* YHfIr$_2$ (P4/mmm, #123): r2SCAN mean density of states in a window of roughly ±0.2 eV centred on E$_F$ 0.614 states/eV per atom, mean carrier speed at the Fermi energy 4.172 10⁵ m/s
* IrTeSe$_2$ (P1, #1): r2SCAN ε″ (interband, 0.5 eV) 0.00, ε″ (interband, 0.75 eV) 0.21, ε″ (interband, 1 eV) 4.9, ε″ (interband, 1.25 eV) 8.3, ε″ (interband, 1.5 eV) 10, ε″ (interband, 2 eV) 15
* Mg$_2$CdZnTe$_4$ (I-42m, #121), +2% biaxial strain in the (001) plane, other dimensions held: PBEsol hole effective mass (harmonic mean over directions) 0.365 m0, strain energy per atom 6.439 meV/atom, average of the two in-plane principal stresses (tension taken as positive) 1.613 GPa
* FeWO$_4$Cl (P4/nmm, #129): r2SCAN+U+rVV10 and HSE06 (remark: has imaginary modes) low-frequency dielectric constant 10.2
* Sr$_2$Th$_2$As$_3$P (R-3m, #166), temperature: 300, grain: 50: Boltzmann equation in r2SCAN+rVV10 r2SCAN BTE lattice thermal conductivity at 300 K, averaged over x, y and z 5.45 W/m·K, lowest directional κ$_L$ at 300 K (r2SCAN, phonon BTE) 5.22 W/m·K, max/min LTC anisotropy at 300 K (DFT-r2SCAN + BTE) 1.14, ⟨Γ/ω⟩ (phonon BTE, r2SCAN, 300 K) 0.78 %, coherence fraction κ$_C$/(κ$_P$ + κ$_C$) at 300 K from r2SCAN BTE calculations 2.44 %, direction-averaged lattice thermal conductivity κ$_L$ for 50 nm grains at 300 K from dispersion-corrected r2SCAN 2.5 W/m·K
* K3TeO3F3 (R3), +3% biaxial strain in the (0001) plane: PBEsol effective mass of electrons 0.77 m0
* CsKMn$_2$Br$_6$ (C2/c, #15): r2SCAN+U+rVV10 mean net atomic charge of Cs from Bader analysis 0.86 e, mean net atomic charge of K from Bader analysis 0.84 e, mean net atomic charge of Mn from Bader analysis 1.32 e, mean net atomic charge of Br from Bader analysis -0.72 e
* NaAuS4O14 (P21/c): r2SCAN volume per atom 14.8 Å3/atom; vs experiment: volume 14.28 Å³/atom (153 K, diffraction)
* BaAg$_2$O$_4$ (I4$_1$/a, #88), at 600 K: r2SCAN lattice contribution to the thermal conductivity along a within one grain of size 100 nm 3.3 W/m·K, lattice thermal conductivity along the b axis within a single 100 nm grain 3.3 W/m·K, lattice thermal conductivity along the c axis within a single 100 nm grain 3.6 W/m·K
* Rb$_3$Mo$_2$Cl$_9$ (P6$_3$/mmc, #194): r2SCAN+U+rVV10 shifted to the HSE06 gap refractive index perpendicular to the c axis at 589 nm 1.88, refractive index along the c axis at 589 nm 1.92
* kappa-phase Hf$_9$W$_4$B(10-10) slab: r2SCAN CO adsorption energy ΔE$_{ads}$ in the molecular state from r2SCAN -3.79 eV
* monoclinic benzene (C$_6$H$_6$), -1.5% biaxial strain in the (001) plane: r2SCAN+D3(BJ)-ATM effective mass of electrons 1.46 m0
* Ba2CuSn2F14 (C2/c): r2SCAN+U formation energy relative to the convex hull 65 meV/atom, density ρ 4.83 g/cm³, ΔH$_f$ (incl. SOC) -3.080 eV per atom
* C$_{17}$H$_{22}$B$_{10}$ (P-1, #2), at 6 GPa: HSE06+D3(BJ) theoretical lowest direct bandgap 2.489 eV, hole effective mass (harmonic mean over directions) 2.259 m0
* KCuPuTeS$_2$ (P2$_1$/m, #11): r2SCAN+rVV10 Cu 3d projected DOS at the Fermi level (states/eV per Cu atom) 0.14, Pu 6d projected DOS at the Fermi level (states/eV per Pu atom) 0.075, Pu 5f projected DOS at the Fermi level (states/eV per Pu atom) 1.81, Te 5s projected DOS at the Fermi level (states/eV per Te atom) 0.004, Te 5p projected DOS at the Fermi level (states/eV per Te atom) 0.27, S 3p projected DOS at the Fermi level (states/eV per S atom) 0.040
* GeO$_2$ (Ama2, #40), electrons: r2SCAN + SOC highest power factor normalised by the relaxation time at 300 K 2.9 ×10¹⁰ W/(m K² s), highest power factor normalised by the relaxation time at 600 K 8.0 ×10¹⁰ W/(m K² s), highest power factor normalised by the relaxation time at 900 K 15 ×10¹⁰ W/(m K² s)
* BaTi$_2$InO$_6$ (Cm, #8): SevenNet-l3i5 (machine-learned potential) (remark: without LO-TO splitting) highest Γ-point phonon frequency 822 cm-1
* Ti$_{36}$Si$_{24}$N (P4/m, #83), no spin: r2SCAN density ρ 4.40 g/cm³, crystal binding energy relative to isolated atoms 5.51 eV per atom, density of states at the Fermi level 0.686 per eV per atom
* CaScPd$_2$ (P4/mmm, #123): r2SCAN compression modulus 79 GPa
* Sc$_4$Cu$_2$Ga$_5$ (P2/m, #10): r2SCAN ΔH$_f$ -0.50 eV per atom
* NbCoP (Pnma, #62): r2SCAN net spin moment 0.25 Bohr magnetons per atom
* Ti$_3$Ni$_5$ (P4/mmm, #123): r2SCAN compression modulus 187 GPa
* TaC on an AlN(000-1) substrate: r2SCAN with HSE06 band edges (remark: this method failed its lab check) n-type SBH 2.89 eV, p-type SBH 2.72 eV
* delafossite CuAlO$_2$ (R-3m, #166), carbon incorporated on the oxygen sublattice ($\mathrm{C_{O}}$): r2SCAN with HSE06 band edges number of unpaired spins in charge state 0 2, number of unpaired spins in charge state -1 1, number of unpaired spins in charge state -2 0.00
* scheelite-type SrMoO4 (I41/a), (112) surface, ending in O over O: r2SCAN E − E$_{VBM}$ of occupied surface states 0.22 eV, tensile surface stress τ averaged over in-plane directions 0.4 N/m
* Cs3SI (Pnma), (100) surface: r2SCAN surface energy γ 0.14 J/m^2
* RbGeClF$_2$ (P2$_1$/m, #11): r2SCAN+rVV10 shifted to the HSE06 gap n(0) 1.71, electronic contribution to the dielectric constant 2.91, refractive index at 589 nm 1.75, Δn(λ → ∞) 0.275, birefringence (λ = 589 nm) 0.327, reciprocal dispersive power 22
* Na$_2$Bi$_2$PaSe$_6$ (C2/m, #12): r2SCAN+rVV10 ΔH$_f$ -1.05 eV per atom
* tetragonal SiS$_2$ (I-42d, #122): HSE06 highest zone-centre vibrational wavenumber from HSE06, excluding the LO shift 553 cm-1, Raman scattering efficiency of the strongest peak in the 150–450 cm⁻¹ range (HSE06) 663.7 10⁻⁹ per cm and steradian, sum of HSE06 scattering efficiencies of all Raman peaks from 150 to 450 cm⁻¹ excluding longitudinal optical phonons 838.4 10⁻⁹ per cm and steradian, integrated intensity of the strongest Raman peak between 150 and 450 cm⁻¹ relative to the whole spectrum (HSE06) 65 %, position of the strongest Raman peak between 150 and 450 cm⁻¹ (HSE06) 316 cm-1; vs experiment: SiS2 (bulk chain structure of edge-sharing tetrahedra, Ibam): highest zone-centre phonon 630 cm⁻¹ (Raman)
* C$_{15}$H$_{14}$BrNO (P-1, #2): r2SCAN+rVV10 minimum C–H interatomic distance 1.08 Å, minimum C–O interatomic distance 1.35 Å, NN C–C separation 1.39 Å, minimum C–N interatomic distance 1.41 Å, minimum C–Br interatomic distance 1.91 Å
* KUTiTe5 (Pmma): r2SCAN+rVV10 volume per atom 32.2 Å3/atom
* C4H6N2O3 (P212121): r2SCAN+rVV10 volume per atom 8.8 Å3/atom; vs experiment: volume 9.56 Å³/atom (293 K, diffraction)